In experiments on TaHfC2 (alloy, Fm-3m), the linear thermal expansion coefficient is 7.41 10⁻⁶/K (95.7% dense, 298 to 2273 K). PET-OMAD-S (machine-learned potential) predicts that TaHfC2 (space group R-3m) has a frequency of the lowest Γ-point optical mode (negative values denote imaginary frequencies) of 124.7 cm-1, a directionally averaged linear coefficient of thermal expansion (CTE) at 300 K of 5.525 ppm/K, a linear thermal expansion coefficient perpendicular to the c axis at 300 K of 6.523 ppm/K, a c-axis coefficient of thermal expansion (CTE) at 300 K of 3.529 ppm/K, a Grüneisen parameter at 300 K of 1.664 and a constant-pressure heat capacity (Cp) at 300 K of 74.64 J/(mol K).
PET-OMAD-S (machine-learned potential) gives RuIr (space group P-3m1) a frequency of the lowest Γ-point optical mode (negative values denote imaginary frequencies) of 105.1 cm-1, a directionally averaged linear coefficient of thermal expansion (CTE) at 300 K of 7.016 ppm/K, a linear thermal expansion coefficient perpendicular to the c axis at 300 K of 6.773 ppm/K, a c-axis coefficient of thermal expansion (CTE) at 300 K of 7.501 ppm/K, a Grüneisen parameter at 300 K of 2.573 and a constant-pressure heat capacity (Cp) at 300 K of 47.52 J/(mol K).
PBEsol predicts that SnSi7 (space group P3m1) has a frequency of the lowest Γ-point optical mode (negative values denote imaginary frequencies) of 56.80 cm-1 and a constant-pressure heat capacity (Cp) at 300 K of 166.32 J/(mol K).
PET-OMAD-S (machine-learned potential) predicts that CsInSe2 (space group I4/mcm) has a frequency of the lowest Γ-point optical mode (negative values denote imaginary frequencies) of 47.72 cm-1, a directionally averaged linear coefficient of thermal expansion (CTE) at 300 K of 27.44 ppm/K, a linear thermal expansion coefficient perpendicular to the c axis at 300 K of 33.46 ppm/K, a c-axis coefficient of thermal expansion (CTE) at 300 K of 15.39 ppm/K, a Grüneisen parameter at 300 K of 1.234 and a constant-pressure heat capacity (Cp) at 300 K of 99.96 J/(mol K).